First-principles data

According to mTASK, a neutral Mg-on-Se antisite in MgSe2 (R-3m) (24-atom cell) (remark: doubtful) has a theoretical maximum gap around the Fermi energy of 0.298 eV.
According to HSE06, Sb substituting for S in Ba3Cr2S6 (R-3c) (1 in 24) (remark: not the ground state; doubtful) has a theoretical maximum gap around the Fermi energy of 1.175 eV, a theoretical HOMO-LUMO gap of 1.175 eV, a net spin magnetic moment per cell of 23 μB and a largest single-site spin moment (m_max) of 3.266 μB.
Measurements on undoped Ag2In2SiS6 (monoclinic, Cc) find a band gap of 2.41 eV. According to PBEsol, the point defect V(S)⁰ (site 5 of 6) in monoclinic Ag₂In₂SiS₆ (Cc, no. 9) (44-atom cell) has a theoretical maximum gap around the Fermi energy of 1.215 eV and a theoretical HOMO-LUMO gap of 1.215 eV.
At the r²SCAN level, tetragonal BeHgS₂ (I-42d, no. 122) shows a theoretical maximum gap around the Fermi energy of 1.894 eV and a theoretical HOMO-LUMO gap of 1.894 eV.
According to HSE06, the point defect Sb(Cd) in tetragonal ordered Mg₀.₅Cd₀.₂₅Zn₀.₂₅Te (I-42m, no. 121) (1 in 4) (remark: doubtful: the k-mesh, or the interpolation on it, may be too coarse) has a theoretical maximum gap around the Fermi energy of 0.666 eV.
According to HSE06, orthorhombic ordered Mg₀.₂₅Hg₀.₇₅Se₀.₅Te₀.₅ (Pmm2, no. 25) has a theoretical maximum gap around the Fermi energy of 0.416 eV and a theoretical HOMO-LUMO gap of 0.416 eV.
As measured, undoped ZnSe (wurtzite, P63mc) has a band gap of 2.8 eV (0 K, direct). At the DD-r2SCANH level, the point defect Te(Se) in wurtzite ZnSe (1 in 18) shows a theoretical maximum gap around the Fermi energy of 2.801 eV and a theoretical HOMO-LUMO gap of 2.801 eV.
When undoped GdNbO4 (monoclinic fergusonite, C2/c) is measured, the band gap is 4.93 eV (powder, UV-vis diffuse reflectance). According to HSE06, the point defect N(O) (3-fold site) in fergusonite GdNbO₄ (1 in 16) (remark: doubtful) has a theoretical maximum gap around the Fermi energy of 2.228 eV.
According to HSE06+D3(BJ), the point defect Br(Te) (site 1 of 3) in triclinic ordered GaTe₀.₃₇₅Se₀.₅S₀.₁₂₅ (P1, no. 1) (1 in 6) has a theoretical maximum gap around the Fermi energy of 0.748 eV and a theoretical HOMO-LUMO gap of 0.000 eV.
In experiments on CdSe0.8Te0.2 (alloy, P63mc), the band gap is 1.56 eV (film, optical absorption). At the HSE06 level, the point defect V(Cd)⁰ (next to 4 Se) in tetragonal ordered CdSe₀.₈Te₀.₂ (I-4, no. 82) (30-atom cell) (remark: doubtful: the run may have ended in a false, metastable or unconverged electronic or spin state) shows a theoretical maximum gap around the Fermi energy of 1.573 eV and a theoretical HOMO-LUMO gap of 0.000 eV.
According to HLE17, Ag substituting for Hg in CdHgTe2 (P3m1) (1 in 9) has a theoretical maximum gap around the Fermi energy of 0.464 eV and a theoretical HOMO-LUMO gap of 0.000 eV.
According to HISS, the point defect Cl(F) in trigonal Na₂SnF₆ (P-31m, no. 162) (1 in 36) (remark: doubtful: the cell isn't fully relaxed) has a theoretical maximum gap around the Fermi energy of 7.099 eV and a theoretical HOMO-LUMO gap of 7.099 eV.
According to HSE06, a neutral Nb-on-Zr antisite (4-fold site) in LaZr2NbO8 (I-4) (24-atom cell) has a theoretical maximum gap around the Fermi energy of 3.506 eV, a theoretical HOMO-LUMO gap of 0.652 eV, a net spin magnetic moment per cell of 1 μB and a largest single-site spin moment (m_max) of 0.367 μB.
At the HSE06 level, the point defect Pb(Cu) in tetragonal Cu₂ZnBr₄ (P-42m, no. 111) (1 in 8) shows a theoretical maximum gap around the Fermi energy of 2.216 eV, a theoretical HOMO-LUMO gap of 0.315 eV, a net spin magnetic moment per cell of 0.999 μB and a largest single-site spin moment (m_max) of 0.285 μB.
At the OFR2 level, rhombohedral Sb₂Se₂Te (R3m, no. 160) shows a theoretical maximum gap around the Fermi energy of 0.488 eV and a theoretical HOMO-LUMO gap of 0.488 eV.
According to HSE06, SnGeSi2O8 (P-4) has a theoretical maximum gap around the Fermi energy of 5.681 eV and a theoretical HOMO-LUMO gap of 5.681 eV.
At the PBE0-1/3 level, the point defect V(Te)⁰ in tetragonal ordered RbNa₀.₅Li₀.₅Te (P-4m2, no. 115) (24-atom cell) (remark: doubtful) shows a theoretical maximum gap around the Fermi energy of 2.006 eV.
At the r²SCAN level, the point defect V(Ca)⁰ in hexagonal Ca₃SiO₅ (P6₃mc, no. 186) (36-atom cell) (remark: doubtful) shows a theoretical maximum gap around the Fermi energy of 3.038 eV and a theoretical HOMO-LUMO gap of 0.428 eV.
In the lab, undoped Ga2S3 (monoclinic, Cc) shows a band gap of 3.05 eV (single crystal, 300 K, thermoreflectance). At the r²SCAN level, the point defect Ge(Ga) (site 4 of 4) in monoclinic Ga₂S₃ (Cm, no. 8) (1 in 12) shows a theoretical maximum gap around the Fermi energy of 0.702 eV and a theoretical HOMO-LUMO gap of 0.293 eV.
According to vdW-DF2, the point defect V(Te)⁰ in a sheet of ordered MoSe₁.₅Te₀.₅ (36-atom cell) has a theoretical maximum gap around the Fermi energy of 0.981 eV and a theoretical HOMO-LUMO gap of 0.981 eV.
At the GW (G0W0 from r2SCAN) level, monoclinic K₂Na₃AuO₄ (C2/m, no. 12) shows a theoretical maximum gap around the Fermi energy of 3.351 eV and a theoretical HOMO-LUMO gap of 3.351 eV.
According to DD-r2SCANH, trigonal ordered Mg₀.₃₇₅Cd₀.₂₅Zn₀.₃₇₅O (P3m1, no. 156) has a theoretical maximum gap around the Fermi energy of 3.160 eV and a theoretical HOMO-LUMO gap of 3.160 eV.
According to HSE06@PBE, trigonal Mg₂ZnO₃ (P-3m1, no. 164) has a theoretical maximum gap around the Fermi energy of 5.024 eV and a theoretical HOMO-LUMO gap of 5.024 eV.
According to HSE06, the point defect Cuᵢ⁰ in monoclinic BaLaF₅ (C2/c, no. 15) (28-atom cell) has a theoretical maximum gap around the Fermi energy of 2.591 eV, a theoretical HOMO-LUMO gap of 1.702 eV, a net spin magnetic moment per cell of 1 μB and a largest single-site spin moment (m_max) of 0.123 μB.
As measured, undoped CsAgTeS3 (β-KAgTeS3 type) has a band gap of 2.4 eV. According to r2SCAN+rVV10, Pb substituting for Ag in CsAgTeS3 (P21/c) (1 in 4) has a theoretical maximum gap around the Fermi energy of 0.597 eV and a theoretical HOMO-LUMO gap of 0.000 eV.
At the HSE06 level, a neutral Al-on-La antisite (site 2 of 2) in La2ScAlO6 (R3) (30-atom cell) shows a theoretical maximum gap around the Fermi energy of 5.421 eV and a theoretical HOMO-LUMO gap of 5.421 eV.
According to HSE06, fergusonite LuTaO₄ (C2/c, no. 15) has a theoretical maximum gap around the Fermi energy of 5.648 eV and a theoretical HOMO-LUMO gap of 5.648 eV.
Measurements on TeO2 (P41212) find an optical gap of 3.75 eV (α). At the DSH level, α-TeO₂ shows a theoretical maximum gap around the Fermi energy of 4.860 eV and a theoretical HOMO-LUMO gap of 4.860 eV.
Experiment gives undoped K2Bi8Se13 (β, P21/m) an optical gap of 0.54 eV (approximate value, optical). At the LDA level, Sb substituting for Bi (site 2 of 4) in K2Bi8Se13 (P-1) (1 in 16) shows a theoretical maximum gap around the Fermi energy of 0.658 eV and a theoretical HOMO-LUMO gap of 0.658 eV.
According to GAM, the point defect As(S) (next to 4 Zn) in rhombohedral Mg₃Zn₄S₂Se₅ (R3m, no. 160) (1 in 6) has a theoretical maximum gap around the Fermi energy of 1.233 eV and a theoretical HOMO-LUMO gap of 0.133 eV.
At the HSE06 level, a neutral O vacancy in SnZrO3 (R-3) (40-atom cell) (remark: doubtful) shows a theoretical maximum gap around the Fermi energy of 1.621 eV.
According to HSE12s, the point defect Cu(Mn) in rhombohedral Mn₂Cr₃GaS₈ (R-3m, no. 166) (1 in 4) (remark: doubtful: the moment doesn't fit the electron count, so bands are partly filled on this k-mesh) has a theoretical maximum gap around the Fermi energy of 1.630 eV, a theoretical HOMO-LUMO gap of 0.000 eV, a net spin magnetic moment per cell of 3 μB and a largest single-site spin moment (m_max) of 4.481 μB.